{"compound": "CdHg4Se2Te3", "space_group": "Cm", "method": "r2SCAN", "unit-cell parameter a [Å]": 7.847, "lattice constant b [Å]": 4.556, "c-axis lattice parameter [Å]": 18.70, "ρ [g/cm3]": 7.298, "mean nearest-neighbour distance [Å]": 2.755, "average distance from Se to its 4 nearest neighbors [Å]": 2.722}
{"compound": "intermetallic Ti₂Ag", "space_group": "I4/mmm, no. 139", "system": "Rh-on-Ag substitution (Rh_Ag), 1 of 9 replaced", "method": "r2SCAN", "unit-cell parameter a [Å]": 2.948, "c-axis lattice parameter [Å]": 11.68, "mean dopant-site bond length (CN = 12) [Å]": 2.900, "volume change per atom [%]": -0.960}
{"compound": "C4F6", "space_group": "R-3m", "method": "r2SCAN+D3(BJ)", "remark": "doubtful", "unit-cell parameter a [Å]": 7.695, "c-axis lattice parameter [Å]": 7.969, "mean radius of the first coordination shell around the fluorine site [Å]": 1.341}
{"compound": "intermetallic LaIrCu", "space_group": "C2/m, no. 12", "method": "r2SCAN", "unit-cell parameter a [Å]": 9.210, "lattice constant b [Å]": 5.679, "c-axis lattice parameter [Å]": 5.018}
{"compound": "intermetallic CePt", "space_group": "Cmcm, no. 63", "method": "revPBE", "unit-cell parameter a [Å]": 3.887, "lattice constant b [Å]": 11.212, "c-axis lattice parameter [Å]": 4.436, "expt.": "a = 3.884, b = 10.845, c = 4.516 Å (diffraction, on the paper's own axes)"}
{"compound": "Ti2HfIn", "space_group": "Cmmm", "method": "r2SCAN", "unit-cell parameter a [Å]": 4.630, "lattice constant b [Å]": 4.639, "c-axis lattice parameter [Å]": 7.237, "ρ [g/cm3]": 8.312, "mean nearest-neighbour distance [Å]": 2.938, "average distance from Hf to its 8 nearest neighbors [Å]": 2.940}
{"compound": "CrB-type BMn", "system": "Lu-on-Mn substitution (Lu_Mn), 25% Lu doping", "method": "r2SCAN", "unit-cell parameter a [Å]": 3.211, "lattice constant b [Å]": 8.529, "c-axis lattice parameter [Å]": 3.023, "mean dopant-site bond length (CN = 7) [Å]": 2.449, "volume change per atom [%]": 24.06}
{"compound": "indium gallium arsenide (InGaAs₂)", "space_group": "Cm, no. 8", "system": "+1.5% equibiaxial strain in (001)", "method": "r2SCAN", "unit-cell parameter a [Å]": 15.65, "lattice constant b [Å]": 4.209, "c-axis lattice parameter [Å]": 7.176, "ρ [g/cm3]": 5.337, "mean nearest-neighbour distance [Å]": 2.519, "shortest In nearest-neighbour distance [Å]": 2.615}
{"compound": "hafnium molybdenum phosphide (HfMo₆P₄)", "space_group": "P6̄m2, no. 187", "system": "pressurized to 1.5 GPa", "method": "r2SCAN", "unit-cell parameter a [Å]": 7.571, "c-axis lattice parameter [Å]": 3.246, "ρ [g/cm3]": 9.050, "mean nearest-neighbour distance [Å]": 2.486, "shortest Mo nearest-neighbour distance [Å]": 2.423, "distance from molybdenum to the furthest atom in its first coordination sphere [Å]": 2.893}
{"compound": "O₂S₃Sb₂Sr₂", "space_group": "C2/m, no. 12", "method": "HSE06", "unit-cell parameter a [Å]": 13.03, "lattice constant b [Å]": 3.891, "c-axis lattice parameter [Å]": 9.533, "ρ [g/cm3]": 4.590, "mean nearest-neighbour distance [Å]": 2.321, "conventional-cell β [deg]": 125.0}
{"compound": "BaSc2Se4O12", "space_group": "P-1", "system": "Bi substituting for Se (site 2 of 2), 1 in 8", "method": "HSE06", "unit-cell parameter a [Å]": 5.401, "lattice constant b [Å]": 7.212, "c-axis lattice parameter [Å]": 8.025, "mean dopant-site bond length (CN = 3) [Å]": 2.017, "volume change per atom [%]": 1.222}
{"compound": "chalcopyrite CuInSe₂", "method": "PBE", "unit-cell parameter a [Å]": 5.867, "c-axis lattice parameter [Å]": 11.812, "expt.": "a = 5.78, c = 11.6 Å (chalcopyrite, 300 K)"}
{"compound": "CHf₃N₃Ti", "space_group": "Pmmm, no. 47", "method": "PBEsol", "unit-cell parameter a [Å]": 3.158, "lattice constant b [Å]": 4.463, "c-axis lattice parameter [Å]": 6.313, "ρ [g/cm3]": 11.89, "mean nearest-neighbour distance [Å]": 2.216}
{"compound": "CF₄", "space_group": "Cmc2₁, no. 36", "method": "HSE06+D3", "unit-cell parameter a [Å]": 7.527, "lattice constant b [Å]": 7.882, "c-axis lattice parameter [Å]": 4.645, "ρ [g/cm3]": 2.121, "mean nearest-neighbour distance [Å]": 1.325, "shortest C nearest-neighbour distance [Å]": 1.324}
{"compound": "potassium barium thorium sulfide (K₂BaThS₄)", "space_group": "P2/m, no. 10", "system": "Cl-on-S substitution (Cl_S) (next to 2 Ba, 3 K and 1 Th), 1 of 16 replaced", "method": "r2SCAN", "unit-cell parameter a [Å]": 7.703, "lattice constant b [Å]": 4.311, "c-axis lattice parameter [Å]": 7.747, "mean dopant-site bond length (CN = 6) [Å]": 3.223, "volume change per atom [%]": -0.489}
{"compound": "intermetallic FePd₅", "space_group": "P6̄2m, no. 189", "method": "r2SCAN", "remark": "doubtful: two programs disagree under PBEsol", "unit-cell parameter a [Å]": 4.757, "mean nearest-neighbour distance [Å]": 2.725}
{"compound": "Pd", "method": "revPBE", "unit-cell parameter a [Å]": 3.971, "expt.": "a = 3.88 Å"}
{"compound": "cesium gadolinium zinc telluride (CsGdZnTe₃)", "space_group": "Cmcm, no. 63", "method": "HSE06+D3", "unit-cell parameter a [Å]": 4.359, "lattice constant b [Å]": 16.223, "c-axis lattice parameter [Å]": 11.562, "expt.": "a = 4.416, b = 16.715, c = 11.699 Å (153 K, diffraction, on the paper's own axes)"}
{"compound": "CrB-type HfPt", "method": "r2SCAN0", "unit-cell parameter a [Å]": 3.327, "lattice constant b [Å]": 10.348, "c-axis lattice parameter [Å]": 4.292}
{"compound": "HfSnSe4", "space_group": "P21/m", "method": "HSE06+D3", "unit-cell parameter a [Å]": 9.103, "lattice constant b [Å]": 3.769, "c-axis lattice parameter [Å]": 9.208, "ρ [g/cm3]": 6.448, "mean nearest-neighbour distance [Å]": 2.657, "conventional-cell β [deg]": 91.74}
{"compound": "L21 Co₂SnTi", "method": "RPBE", "unit-cell parameter a [Å]": 6.142, "expt.": "a = 6.077 Å"}
{"compound": "strontium manganese germanide (SrMnGe)", "space_group": "P4/nmm, no. 129", "system": "ε_[001] = -2%, uniaxial", "method": "PBEsol", "unit-cell parameter a [Å]": 3.984, "c-axis lattice parameter [Å]": 8.856, "ρ [g/cm3]": 5.084, "mean nearest-neighbour distance [Å]": 2.663, "shortest Ge nearest-neighbour distance [Å]": 2.423, "distance from germanium to the furthest atom in its first coordination sphere [Å]": 2.423, "expt.": "unstrained SrMnGe (P4/nmm): a = 4.4, c = 7.52 Å (diffraction)"}
{"compound": "GaTaO4", "space_group": "Pna21", "method": "r2SCAN", "unit-cell parameter a [Å]": 5.578, "lattice constant b [Å]": 9.272, "c-axis lattice parameter [Å]": 4.971, "ρ [g/cm3]": 8.130, "mean nearest-neighbour distance [Å]": 1.919, "closest atom–atom distance [Å]": 1.900}
{"compound": "intermetallic La₂RuCo₃", "space_group": "P6₃/mmc, no. 194", "method": "r2SCAN", "unit-cell parameter a [Å]": 5.198, "c-axis lattice parameter [Å]": 8.474}